{"formula": "Hf4NiCuAs2", "sg": "Pm", "xc": "r2SCAN", "net spin moment (with spin-orbit coupling) [μB per formula unit]": 0.20}
{"formula": "trigonal Co₂Zn₂Si", "sg": "P3̄m1", "case": "using the Co₂Al₂Si cell parameters", "xc": "r2SCAN", "resistivity from phonons at 300 K (in the basal plane) [μΩ cm]": 12.26, "resistivity from phonons at 300 K (along c) [μΩ cm]": 30.30, "electron-phonon coupling constant λ": 0.229, "electrons' mean free path at 300 K [nm]": 8.742}
{"formula": "tetragonal BeCu₂SiTe₄", "sg": "I4̄2m", "xc": "SCAN0", "volume [Å³/atom]": 24.6}
{"formula": "Mn2Pt3Cu", "sg": "Pmmm", "xc": "r2SCAN", "plasma frequency [eV]": 4.11, "rms Fermi velocity [×10⁵ m/s]": 5.23, "resistivity times mean free path [×10⁻¹⁶ Ω m²]": 16.9, "lowest plasma frequency [eV]": 3.88, "highest plasma frequency [eV]": 4.51, "resistivity times mean free path along best axis [×10⁻¹⁶ Ω m²]": 14.6}
{"formula": "rhombohedral BaZn₃V₂O₈(OH)₂", "sg": "R3̄m", "case": "point defect v_{O}, Wyckoff position 18h (0.16, 0.84, 0.56)", "xc": "DD-RSH-CAM", "remark": "By its imaginary polar vibration the perfect crystal would distort at 0 K, and these numbers are for the undistorted form", "transition level above valence band (+2/+1) [eV]": 3.45}
{"formula": "tetragonal ZrNbNi₂Si₄", "sg": "P4mm", "xc": "r2SCAN", "density of states within about 0.4 eV of the Fermi level [states/eV per atom]": 0.562}
{"formula": "tetragonal AlPSe₄", "sg": "P4̄2c", "case": "evaluated at temperature T = 300 K", "xc": "r2SCAN+rVV10", "lattice thermal conductivity [W/(m K)]": 1.9, "isotopically pure lattice thermal conductivity [W/(m K)]": 1.9, "lattice thermal conductivity in 100 nm grains [W/(m K)]": 1.6, "lattice thermal diffusivity [mm²/s]": 1.4, "isochoric heat capacity [MJ/(m³ K)]": 1.35, "heat capacity weighted anharmonic linewidth percent of frequency": 2.2}
{"formula": "CuAu-ordered CuInS₂", "sg": "P4̄m2", "case": "(110)-plane biaxial strain: +3%", "experiment": "unstrained CuInS2 (chalcopyrite, I-42d): band gap = 1.55 eV (direct)", "xc": "HSE06", "calculated band gap [eV]": 1.09}
{"formula": "orthorhombic Tl₂PdCl₃Br", "sg": "Amm2", "case": "uniaxial strain ε = -0.8% along [001]", "xc": "PBEsol", "energy relative to the unstrained cell [meV/atom]": 0.106, "uniaxial stress, positive in tension [GPa]": -0.140}
{"formula": "orthorhombic YMnInS₃", "sg": "Pnma", "xc": "r2SCAN", "field gradient Vzz (In) [×10²¹ V/m²]": -10.3, "field gradient's asymmetry (In)": 0.20, "quadrupole coupling size (In) [MHz]": 192, "highest NQR line (In) [MHz]": 32.0}
{"formula": "cubic CuAlCr₄Se₈", "sg": "F4̄3m", "xc": "r2SCAN + spin-orbit coupling", "spin magnetisation [T]": 0.48}
{"formula": "Ca4AgSn3", "sg": "P4/mmm", "xc": "r2SCAN", "reflectance (450 nm) [%]": 54, "reflectance (550 nm) [%]": 57, "reflectance (633 nm) [%]": 59, "reflectance (650 nm) [%]": 59}
{"formula": "hexagonal SnSe", "sg": "P6₃mc", "experiment": "SnSe (orthorhombic (GeS-type, Pnma)): smallest direct gap = 1.07 eV (single crystal, 20 K, photoreflectance)", "xc": "TPSS", "remark": "doubtful: the gap is so narrow that the bands may be crossed or inverted", "calculated smallest direct gap [eV]": 0.129}
{"formula": "tetragonal Y₂Rh₃PtGe₄", "sg": "P4̄m2", "xc": "r2SCAN", "width of hyperbolic range [eV]": 0.00, "mean interband ε2 from 800 to 2500 nm": 42}
{"formula": "monoclinic Eu₂GeSe₄", "sg": "P2₁", "xc": "PBEsol+U", "remark": "signs depend on the cell's orientation", "piezoelectric stress coefficient (e34) [C/m²]": -0.07, "piezoelectric stress coefficient (e36) [C/m²]": -0.01}
{"formula": "trigonal CaMg₅P₄", "sg": "P3̄m1", "case": "(112̄0) facet, film thickness 6.3 Å", "xc": "r2SCAN", "surface electron affinity [eV]": 3.30}
{"formula": "P-43m Cu3VS4(110) on Pnma GeSe(001)", "xc": "r2SCAN+rVV10", "shortest distance across [Å]": 2.36}
{"formula": "ZnNiFe4O8", "sg": "R3m", "xc": "r2SCAN+U", "electron mass (in the ab plane) [m_e]": 1.5, "electron mass (along c) [m_e]": 1.5}
{"formula": "RbAtF2", "sg": "R-3m", "xc": "HSE06", "calculated band gap [eV]": 2.75}
{"formula": "ZnC4N6", "sg": "Pnma", "xc": "r2SCAN+rVV10", "layer thickness between outermost nuclei [Å]": 4.14, "layer spacing in the crystal [Å]": 2.83, "shortest contact between layers [Å]": 3.05}
{"formula": "amorphous SrTiO3", "case": "Sr vacancy, mean over sites", "xc": "HSE06", "remark": "this method missed its lab check; a learned potential made the glass", "vertical level above valence band (charge -1 to -2) [eV]": 3.28, "vertical level below conduction band (charge -1 to -2) [eV]": 1.53}
{"formula": "Ti3V2O9", "sg": "C2/c", "xc": "r2SCAN+U and HSE06", "static dielectric constant": 46.3}
{"formula": "tetragonal Sr₂BiCu₃O₆", "sg": "P4/mmm", "xc": "r2SCAN shifted to the HSE06 gap", "refractive index at 589 nm (across c)": 2.64, "refractive index at 589 nm (along c)": 2.21}
{"formula": "α-Al₂O₃", "case": "La_{Al}–Cuᵢ complex", "xc": "PBE0", "remark": "La_Al–Cu_i(+4) may not be converged", "binding energy (positive if they attract) (La_Al(+1) + Cu_i(+3) → La_Al–Cu_i(+4)) [eV]": -0.37}
{"formula": "BaLaSi4N7", "sg": "P63mc", "xc": "r2SCAN", "rms displacement along one axis at 0 K (Ba) [Å]": 0.036, "rms displacement along one axis at 0 K (La) [Å]": 0.032, "rms displacement along one axis at 0 K (Si) [Å]": 0.041, "rms displacement along one axis at 0 K (N) [Å]": 0.055}
{"formula": "triclinic (NH₄)₂Cu₂P₆O₁₈·8H₂O", "sg": "P1̄", "xc": "r2SCAN+rVV10", "magnetisation [T]": 0.043}
{"formula": "monoclinic LaSbS₂Br₂", "sg": "P2₁/c", "case": "point defect V_{S}, 4e (0.16, 0.07, 0.81)", "xc": "r2SCAN+rVV10 with HSE06 band edges", "remark": "further charges may be stable", "zero phonon line (electron capture at charge +1) [eV]": 1.62, "relaxation energy (electron capture at charge +1) [eV]": 0.75, "mean phonon energy (electron capture at charge +1) [meV]": 13, "lower bound on the Huang Rhys factor (electron capture at charge +1)": 58.5, "classical barrier to nonradiative capture (electron capture at charge +1) [eV]": 0.26, "emission peak if radiative (electron capture at charge +1) [eV]": 0.87}
{"formula": "cubic LiTiPdIn", "sg": "F4̄3m", "xc": "r2SCAN", "lattice constant a [Å]": 6.334, "density [g/cm³]": 7.215, "mean distance to the nearest neighbour [Å]": 2.743}
{"formula": "I4/mcm W5Si3(100) on I-42d SiO2(001)", "xc": "r2SCAN+rVV10 with HSE06 band edges", "remark": "this method failed a lab check: a barrier's change between two metals on one substrate", "electron barrier [eV]": 2.35, "hole barrier [eV]": 5.47}
{"formula": "La3CuN3", "sg": "P4/mmm", "case": "neutral N vacancy (next to 1 Cu), 28-atom cell, from the pure elements", "xc": "r2SCAN", "formation energy [eV]": 3.03}
{"formula": "monoclinic Zn₂MnTa₂O₈", "sg": "C2/c", "case": "evaluated at temperature T = 600 K", "xc": "r2SCAN+U", "lattice thermal conductivity (a) [W/(m K)]": 1.9, "lattice thermal conductivity (b) [W/(m K)]": 2.1, "lattice thermal conductivity (c) [W/(m K)]": 2.9}
{"formula": "tetragonal BaCdBiF", "sg": "P4/nmm", "xc": "HSE06", "calculated smallest direct gap [eV]": 0.796}